Calculated properties

rhombohedral Br6LiRu [R-3, No. 148] / MS2 (remark: not the ground state) / density of states within about 0.2 eV of the Fermi level 0.232 states/eV per atom / spin polarisation near the Fermi level -54.36 % / largest spin moment on one atom 1.641 μB
triclinic I3O9Tl2 [P-1, No. 2] / r²SCAN / bulk over shear modulus 1.93 / longitudinal sound speed 2.84 km/s / transverse sound speed 1.57 km/s / mean sound speed 1.75 km/s / Debye temperature 201 K / minimum lattice thermal conductivity 0.49 W/(m K)
Al2Ga2P2AsSb [Pmm2] / LAK / volume 23.8 Å³/atom
hexagonal Ir3Mo [P63/mmc, No. 194], +1.5% biaxial strain in the (0001) plane, other dimensions held / r²SCAN / mean distance to the nearest neighbour 2.722 Å / shortest distance from Ir to its first shell of neighbours 2.721 Å / longest distance from Ir to its first shell of neighbours 2.797 Å
tetragonal InSb3Ti2 [P-4m2, No. 115] / OFR2 / density of states within about 0.2 eV of the Fermi level 0.539 states/eV per atom
tetragonal Nb5Pd2 [I4/mmm, No. 139] / PBEsol+DMFT / calculated band gap 0.00 eV
film of TaO1.82N0.45 on InP / r²SCAN (remark: a learned potential made the glass; this method failed its lab check) / insulator density 7.367 g/cm³ / insulator's optical permittivity 4.704
cubic Br3FrSn [Pm-3m, No. 221], Al at the Sn position (Al_Sn), 25% Al / DD-r²SCANH / calculated gap between filled and empty levels 0.000 eV
tetragonal MgRh5Y4 [P4/mmm, No. 123] / r²SCAN / mean Bader basin volume (Y) 14.3 Å³ / mean Bader basin volume (Mg) 5.7 Å³ / mean Bader basin volume (Rh) 25.2 Å³
InAs [P42/mnm] / HSE06 / calculated band gap 0.51 eV; vs lab value: InAs (F-43m): band gap = 0.35 eV (298 K)
mullite-type Mn2O5Y / a search for hops corrected in HSE06 (with a learned potential, which alone relaxed some or all structures) / migration barrier for O by vacancies in all three directions, by HSE06 1.89 eV
monoclinic ordered Ga0.5Al0.5As0.75Sb0.25 [C2, No. 5], -1% biaxial strain in the (001) plane / PBEsol / calculated band gap 0.77 eV
orthorhombic Co3IrNi2 [Amm2, No. 38] / PBEsol / volume 11.2 Å³/atom
monoclinic ClGdH2O2 [P21/m, No. 11] / PBEsol ΔSCF, scaled to measurement / estimated energy of Ce³⁺'s lowest 4f-5d absorption 3.92 eV
hexagonal Rh2Sn3Zr3 [P-62m, No. 189] / r²SCAN / unscreened plasma energy of free electrons 3.29 eV / least unscreened plasma energy over polarisations 2.79 eV / lowest plasmon 15.58 eV / sunlight absorbed by an opaque piece 41 % / daylight through a 10 nm film 21 % / width of hyperbolic range 0.00 eV
AlN, Ti-Zr pair (Ti_Al–Zr_Al) / r²SCAN / lowest energy found relative to the nearest pair (charge +2, 4.37 Å apart) -0.14 eV
cubic SbTi3 [Pm-3n, No. 223] / r²SCAN / root-mean-square Fermi velocity 3.18 10⁵ m/s / plasma frequency along a 2.90 eV / plasma frequency along b 2.90 eV / plasma frequency along c 2.90 eV
monoclinic C5Cl5N [Pc, No. 7] / r²SCAN+rVV10 / bulk modulus 13 GPa
hexagonal Ge2Mg3Ru3Si [P-62m, No. 189] / r²SCAN / permittivity at 633 nm (ε1) 8.0 / permittivity at 633 nm (ε2) 18
GaS/Mo0.25W0.75Se2 vdW heterojunction / r²SCAN+rVV10 / binding energy 14.83 meV/Å² / spacing 3.525 Å / interface dipole -0.024 eV
NaAuI6 [P-1] / r²SCAN+rVV10 / energy above hull 22 meV/atom / cohesive energy 2.08 eV/atom / density 5.03 g/cm³ / formation energy with spin-orbit coupling -0.367 eV/atom
CaLaMgSn [F-43m] / r²SCAN (remark: metallic, and in good metals electrons carry most of the heat) / bulk over shear modulus 1.92 / longitudinal sound speed 3.88 km/s / transverse sound speed 2.15 km/s / mean sound speed 2.40 km/s / Debye temperature 231 K / minimum lattice thermal conductivity 0.48 W/(m K)
monoclinic Ba4ClF7 [Pm, No. 6] / PBEsol / lowest optical phonon at the zone centre (negative if imaginary) 35.35 cm⁻¹ / mean electronic relative permittivity 2.606 / long-wavelength refractive index (mean over directions) 1.614
Mg8PtSn2 [Immm] / r²SCAN / permittivity at 633 nm (ε1) -3.0 / permittivity at 633 nm (ε2) 43
Li3Ce2AgS6 [C2/m] / r²SCAN / hole mass (along c) 0.38 m_e / hole mass (along b) 1.2 m_e
Sb4S3 [R-3m], (0001) surface, ending in S over Sb / r²SCAN+rVV10 / outer atoms move out from slab middle (S) 0.00 Å
monoclinic Bi2NpS6Tl3 [C2/m, No. 12] / r²SCAN+rVV10 shifted to the HSE06 gap / calculated onset above band gap 0.54 eV / onset of direct absorption at 10 per μm 2.74 eV / direct absorption at 589 nm 3.1 per μm / efficiency of an ideal solar cell 0.5 μm thick by direct absorption 19.2 %
rhombohedral LuO6Sc3 [R-3, No. 148] / r²SCAN / density 5.234 g/cm³ / mean distance to the nearest neighbour 2.073 Å / lattice constant a 5.491 Å / lattice constant c 14.79 Å / mean distance from the Lu site to its 6 nearest neighbours 2.217 Å
rhombohedral PtS2 [R-3m, No. 166] / r²SCAN+rVV10 (remark: without LO-TO splitting) / highest zone-center phonon frequency 344 cm-1; vs lab value: PtS2 (P-3m1): highest zone-centre phonon = 343 cm⁻¹ (film, Raman)
AuAl2 (111)–ML PbI2 interface / r²SCAN+rVV10 / unrelaxed work of separation 0.276 J/m² / spacing 3.145 Å / work function of the contact 4.364 eV / change of vacuum level on adding the sheet -0.376 eV
MgZn2MnS4 [I-42m] / r²SCAN / Curie Weiss temperature -27 K
α-Al2O3 [R-3c], N on O's site next to Si on Al's site / PBE0 (remark: N_O–Si_Al(+4) may not be converged) / transition level above valence band (+4/+3) 0.89 eV